1. Bi3ScO6 (R-3), O vacancy, site 18f at 0.05 0.2 0.39, in the growth that favours it most: r2SCAN with HSE06 band edges (remark: further charges may be stable) formation energy with Fermi level at valence band top (charge +2) -2.47 eV, formation energy with Fermi level at valence band top (charge +1) -0.28 eV, formation energy with Fermi level at valence band top (charge 0) 1.69 eV
2. CuCo4Sc (F-43m): r2SCAN permittivity at 633 nm (ε1) -11, permittivity at 633 nm (ε2) 19
3. ferruccite (NaBF4): optB86b-vdW lattice constant a 6.816 Å, lattice constant b 6.154 Å, lattice constant c 6.826 Å; vs experimental value: a = 6.837, b = 6.262, c = 6.792 Å (diffraction, on the paper's own axes)
4. C6H12N2O7P2 (P-1): r2SCAN+rVV10 hole mass (at 2° from [1−10]) 5.4 m_e, hole mass (at 6° from [110]) 12 m_e, hole mass (at 6° from the normal to the ab plane) 36 m_e
5. InAsS3 (Cmc21), vacancy on the arsenic sublattice (V_{As}), in the growth that favours it most: r2SCAN+rVV10 with HSE06 band edges (remark: further charges may be stable) formation energy with Fermi level at valence band top (charge +1) 0.65 eV, formation energy with Fermi level at valence band top (charge -1) 1.70 eV, formation energy with Fermi level at valence band top (charge -3) 2.66 eV
6. CuTl2Cl3F (Cmmm): r2SCAN hole density of states mass 2.5 m_e, effective density of valence states at 300 K 9.8e+19 per cm³, distance to the next valence band of its spin 0.36 eV
7. B1 CdS, -1% biaxial strain in the (110) plane: r2SCAN lowest optical phonon at the zone centre (negative if imaginary) 137.1 cm⁻¹
8. InBiS3 (Pnma): r2SCAN + SOC undoped conductivity over relaxation time (900 K) 0.0015 ×10¹⁸ per Ω m s